Computed values

compound	space group	system	theory	remark	E_f [eV atom⁻¹]	experiment
WIrGe3	P-4c2, no. 116	-	r2SCAN+rVV10	-	0.00	-
SrS2O6	R3, no. 146	-	PBEsol	doubtful: it includes the strain energy of another functional's geometry	-1.83	-
Ba2SnSTe2Se	Immm, no. 71	-	PET-MAD-S 1.6 (machine-learned potential)	-	-1.41	-
Ti4C	R-3m, no. 166	spin polarization neglected	r2SCAN	-	-0.42	-
BiCu3S3	P212121, no. 19	-	vdW-DF3-opt2	-	-0.26	formation enthalpy = -209.9 kJ/mol, or -0.3108 eV/atom (298 K, EMF)
Nb2CS2	R-3m, no. 166	-	r2SCAN+rVV10	-	-1.05	-
CoTiO3	R-3	-	r2SCAN	-	-2.47	formation enthalpy = -1208 kJ/mol (298 K, Kubaschewski's thermochemical tables)
Li3Ni2F7	Cmc21, no. 36	-	r2SCAN+U	-	-2.72	-
Nb2Co3Ni3	C222, no. 21	-	LDA	-	-0.22	-
KTbMo2O8	Pbcn, no. 60	-	r2SCAN	-	-2.65	-
β-SnSe	-	-	r2SCAN+rVV10	-	-0.46	formation enthalpy = -94.5 kJ/mol, or -0.49 eV/atom (β, 298 K)
Bi2Cr3O8	P63mc, no. 186	-	r2SCAN+U	-	-1.85	-
Y2InO4Br	Cmcm, no. 63	-	r2SCAN	-	-2.97	-
CsCeCdSe3	Cmcm	-	HSE06	-	-1.61	-
SbPCl4F6	P4/n, no. 85	-	r2SCAN+rVV10	-	-1.89	-
Sc2HfAl	P4/mmm, no. 123	-	r2SCAN	-	-0.22	-
Hf3VCo2Ge3	Amm2, no. 38	-	LDA	doubtful: it includes the strain energy of another functional's geometry	-0.67	-
CdSn5Te6	C2/m, no. 12	-	MACE-MPA-0 (machine-learned potential)	-	-0.31	-
KBi2ScTiOs2O12	R3, no. 146	-	HSE06	-	-1.73	-
Ti2O2N	P-3m1, no. 164	-	r2SCAN	-	-2.64	-
Ag2PtPd	P4/mmm	-	PBEsol	-	0.01	-
Sc5Ni4Ga	P4/mmm, no. 123	-	r2SCAN	-	-0.53	-
La3CoZn2	Pnma, no. 62	-	r2SCAN	-	-0.17	-
Ta4Nb4CoRu	Cmmm, no. 65	-	HSE06	-	-0.22	-
C19H7BF10O	P-1, no. 2	-	r2SCAN+rVV10	-	-0.57	-
La4ScTe5	I4/mmm, no. 139	-	r2SCAN+rVV10	-	-1.69	-
Cs3Sr2US6	C2/m, no. 12	-	r2SCAN+rVV10	-	-1.94	-
BaMg2InGe	I4mm, no. 107	-	r2SCAN	-	-0.49	-
TeSeO4	C2221	-	r2SCAN+D3(BJ)-ATM	doubtful: it includes the strain energy of another functional's geometry	-0.87	-
CuMoO2	R-3m, no. 166	-	r2SCAN	-	-1.31	-
AgSc2Au	Fm-3m	-	HSE06	-	-0.59	-
HgInPSe	R3m, no. 160	-	PBEsol+D3(BJ)	doubtful: it includes the strain energy of another functional's geometry	-0.16	-